Simulation summary

At the DFT (r2SCAN) level, Y2Co3Zn14 (R-3m) shows a volume of 14.9 Å³/atom.
At the DFT (PBE) level, Au2BaBi2 (P21/m, #11) shows a volume of 29.7 Å³/atom.
According to r2SCAN+rVV10, As2Na2OTi2 (I4/mmm, #139) has a volume of 17.8 Å³/atom.
According to r2SCAN+SOC, PtRu2W (Fm-3m, #225) has a volume of 14.7 Å³/atom.
At the DFT (r2SCAN) level, dipotassium hexachlorotungstate (Fm-3m, #225) shows a volume of 25.9 Å³/atom.
At the r2SCAN+rVV10 level, Bi2ClCsF6 (R-3m, #166) shows a volume of 19.6 Å³/atom.
According to optB86b-vdW, germanium monoarsenide (R3m, #160) has a volume of 24.1 Å³/atom.
At the r2SCAN+D4 level, aurous sulfate (Ccce, #68) shows a volume of 15.6 Å³/atom.
According to optB88-vdW, InAl3Sb4 (P-43m) has a volume of 31.9 Å³/atom.
According to DFT (r2SCAN), O6Sr2TeZr (C2/m, #12) has a volume of 14.4 Å³/atom.
At the DFT (PBEsol) level, CGeTi2 MAX phase (P63/mmc, #194) (under an applied pressure of 3 GPa) shows a volume of 12.8 Å³/atom.
At the DFT (PBE) level, Cl5Lu2STl (P2/c, #13) (spin-paired calculation) shows a volume of 32.1 Å³/atom.
According to DFT (PBE), AuCu3-type Sn3Y has a volume of 26.4 Å³/atom.
At the SCC-DFTB (tight binding) level, C (Fd-3m) (+0.8% biaxial strain in the (001) plane) shows a volume of 5.7 Å³/atom. As measured, unstrained C (Fd-3m) has a volume of 5.67 Å³/atom (diffraction).
At the r2SCAN+rVV10 level, As3Mo3Rb2 (P-6m2, #187) shows a volume of 26.0 Å³/atom.
At the PET-OMat-S (machine-learned potential) level, CaF2-type nickel disilicide (uniaxially strained by -1.5% along [001]) shows a volume of 13.3 Å³/atom. As measured, unstrained NiSi2 (Fm-3m) has a volume of 13.17 Å³/atom (diffraction).
At the DFT (r2SCAN) level, gamma-indium(II) selenide (R3m, #160) shows a volume of 30.8 Å³/atom.
At the DFT (PBEsol) level, F6K2NaRh (Fm-3m, #225) shows a volume of 14.6 Å³/atom. Experimentally, it has a volume of 14.62 Å³/atom (diffraction).
According to DFT (PBEsol), cubic rhenium(VI) oxide has a volume of 13.4 Å³/atom. Measurements on ReO3 (Pm-3m) find a volume of 13.02 Å³/atom (diffraction).
At the DFT (r2SCAN) level, C3N2Nb2W3 (Amm2, #38) shows a volume of 10.6 Å³/atom.
At the PBE+D3 level, AlBP2 (P-4m2, #115) shows a volume of 15.8 Å³/atom.
According to DFT (r2SCAN), Cd3TeO6 (R-3) has a volume of 13.5 Å³/atom.
At the MACE-MPA-0 (machine-learned potential) level, rock-salt CdTe (Fm-3m) shows a volume of 29.0 Å³/atom. Experiment gives CdTe (F-43m) a volume of 34.01 Å³/atom (diffraction).
At the DFT (r2SCAN) level, AcIr (Pnma, #62) shows a volume of 26.4 Å³/atom.